InCu2Sn4 [R-3m] was studied in HSE12, where its calculated energy band gap equals 0.00 eV. Within r²SCAN, Nb4Mn5Al [P4/mmm] (remark: metallic, and in good metals electrons carry most of the heat) is found to have a bulk-to-shear modulus ratio of 2.05, a longitudinal sound velocity v_L of 6.09 km/s, a transverse sound velocity of 3.31 km/s, an average acoustic velocity of 3.69 km/s, a characteristic Debye temperature Θ of 449 K and a minimum lattice thermal conductivity κ_min of 1.2 W m-1 K-1. LaAg3F6 [P21/c] was studied in r2SCAN shifted to the HSE06 gap, where its energy at which direct absorption first reaches 1 per micrometre equals 3.86 eV, its calculated absorption edge offset above E_g equals 0.69 eV, its energy at which direct absorption first reaches 10 per micrometre equals 4.70 eV, its absorption coefficient at 589 nm from direct transitions equals 0.00 per μm and its η_max of an ideal 0.5 μm thick solar cell (direct transitions only) equals 0.5 %. Within r²SCAN, Pb7Br2F12 [P-6] is found to have a VB1–VB2 splitting of 0.00 eV. Within r²SCAN, SrNiSi [P4/nmm] (-1% (001) biaxial strain) (remark: without LO-TO splitting) is found to have a maximum zone-center phonon frequency (no LO-TO splitting) of 365 1/cm. The Mo_W–Cl_S pair in tungstenite (tungsten disulfide) [P63/mmc] was studied in r²SCAN, where its lowest energy found relative to the nearest-neighbour configuration for defects 3.96 Å apart in charge state +1 equals 0.05 eV, its lowest energy found relative to the nearest-neighbour configuration for defects 4.6 Å apart in charge state +1 equals 0.06 eV and its lowest energy found relative to the nearest-neighbour configuration for defects 5.06 Å apart in charge state +1 equals 0.06 eV. RbK2OBr [P4/mmm] was studied in r2SCAN+rVV10, where its formation energy relative to the convex hull equals 31 meV per atom, its cohesive energy E_c equals 2.90 eV per atom and its density ρ equals 2.98 g/cc. CaScCu2Ga2 [P-3m1] was studied in r²SCAN, where its product of resistivity and electron mean free path along the least favourable axis equals 20.7 ×10⁻¹⁶ Ω m². Si on B's site in K3BAs2 [C2/c] was studied in r2SCAN+rVV10 with HSE06 band edges, where its (+/0) charge transition level above the VBM equals 0.43 eV, its donor ionization energy (+/0) equals 1.68 eV, its acceptor ionization energy (0/-) equals 1.28 eV and its (0/-) charge transition level below the CBM equals 0.83 eV. chalcopyrite NaPN2 [I-42d] was studied in r2SCAN shifted to the HSE06 gap, where its energy at which direct absorption first reaches 1 per micrometre equals 6.35 eV, its calculated absorption edge offset above E_g equals 0.19 eV, its energy at which direct absorption first reaches 10 per micrometre equals 6.82 eV, its absorption coefficient at 589 nm from direct transitions equals 0.00 per μm and its η_max of an ideal 0.5 μm thick solar cell (direct transitions only) equals 0.0 %. YGaS3 [Ama2] was studied in r2SCAN and r2SCAN+rVV10, where its largest linear electro-optic coefficient equals 3.48 pm/V, its maximum electro-optic figure of merit n³r equals 44.1 pm/V and its largest electro-optic n³r normalised to the permittivity along the field equals 4.10 pm/V. Within r²SCAN, BaAg2SiSeS3 [P1] is found to have an electronic dielectric constant of 5.81, an ionic dielectric constant ε_ion of 6.05, a refractive index (RI) of 2.41, a birefringence Δn of 0.172, a sub-bandgap reflectance of 0.171 and an electronic polarisability of 28.3 Å³ per formula unit. ordered Ba2.5Sr0.5Pd2 [C2/m] was studied in r²SCAN, where its enthalpy of formation equals -0.46 eV per atom. Within r²SCAN, an isolated Nb solute atom in NbNi15Si24 [P3m1] (remark: with the Nb on Si) is found to have an enthalpy of solution of the dopant of 0.47 eV, a dopant solution energy at the solubility limit of 1.89 eV, an impurity relaxation volume Ω_rel of 6.2 Å³ and a vacancy–solute binding energy E_b of 0.11 eV. Mn2CuSn2 [Pmma] was studied in r²SCAN (remark: metallic, and in good metals electrons carry most of the heat), where its bulk-to-shear modulus ratio equals 1.84, its longitudinal sound velocity v_L equals 4.12 km/s, its transverse sound velocity equals 2.31 km/s, its average acoustic velocity equals 2.58 km/s, its characteristic Debye temperature Θ equals 294 K and its minimum lattice thermal conductivity κ_min equals 0.72 W m-1 K-1. The (11-20) facet of SrIn2N2 [P63/mmc] (slab thickness = 7.0 Å) was studied in BEEF-vdW, where its E_vac − E_VBM equals 3.51 eV. Within r²SCAN, Ca2NiGe3 [Fmmm] is found to have a 3d-projected electron count per Ni site in the occupied bands of 9.0, a normalized first moment of the occupied Ni 3d projected density of states about E_F of -1.66 eV, a 4s-projected electron count per Ge site in the occupied bands of 1.5, a normalized first moment of the occupied Ge 4s projected density of states about E_F of -8.73 eV, a 4p-projected electron count per Ge site in the occupied bands of 3.4 and a normalized first moment of the occupied Ge 4p projected density of states about E_F of -2.78 eV. La5Ge3 [P63/mcm] was studied in B3LYP, where its volume equals 32.0 Å3/atom. MgNiAgIn [P-42m] was studied in GGA-PBEsol, where its enthalpy of formation equals -0.17 eV per atom. Within r2SCAN0, silver(III) oxide (Ag2O3) [Fdd2] (-3% (100) biaxial strain) is found to have a volume of 11.8 Å3/atom. In experiments on unstrained Ag2O3 (Fdd2), the volume is 12.36 Å³/atom (diffraction). Within r2SCAN+SOC, CsNa3TiO4 [P-1] is found to have a r2SCAN-calculated gap including spin-orbit effects of 4.22 eV. Within r2SCAN with HSE06 band edges, Pr_Lu in M'-lutetium tantalate (Δμ at the growth limit of lowest defect ΔH_f) is found to have a ΔH_f (E_F = E_VBM + E_g/2) of 0.27 eV. Within r²SCAN, Al_Sc in cubic scandium oxide is found to have a (+/0) charge transition level above the VBM of -0.14 eV and an acceptor ionization energy (0/-) of 4.69 eV. Within r²SCAN, BaScIn [P4/nmm] is found to have an Im ε_inter at ħω = 0.5 eV of 20, an Im ε_inter at ħω = 0.75 eV of 26, an Im ε_inter at ħω = 1 eV of 24, an Im ε_inter at ħω = 1.25 eV of 17, an Im ε_inter at ħω = 1.5 eV of 21 and an Im ε_inter at ħω = 2 eV of 14. Within HSE, the (010) surface of AgBiZrS4 [Imma] (ending in half a plane of Bi over S, from the bulk band edges) is found to have a surface EA of 3.94 eV. Within r2SCAN with HSE06 band edges, V_Be in HgBeS2 [Pna21] (Δμ at the growth limit of lowest defect ΔH_f) (remark: further charges may be stable) is found to have a ΔH_f (E_F = E_VBM + E_g/2) of 1.25 eV. thallium arsenic selenide (Tl3AsSe3) [R3m] was studied in HSE, where its softest optical mode frequency at q = 0 (negative if unstable) equals 19.19 1/cm. Within HSE, Tl2PbBr4 [Pbam] is found to have a calculated energy band gap of 3.30 eV. Within r²SCAN, NiIr4Ga5 [P4/mmm] is found to have a D(E_F) of 0.35 per eV per atom. The (001) surface of NiV2O6 [C2/c] (8.0 Å film) was studied in HSE, where its mean distance to the closest neighbouring atom equals 1.685 Å, its vertical distance between the film's topmost and bottommost nuclei equals 8.261 Å and its minimum nearest-neighbour distance equals 1.557 Å. Within r²SCAN, Mn2CoGa [Imm2] is found to have a volume of 13.1 Å3/atom. Within r²SCAN, La3Ge2 [P4/mbm] is found to have an enthalpy of formation of -0.84 eV per atom.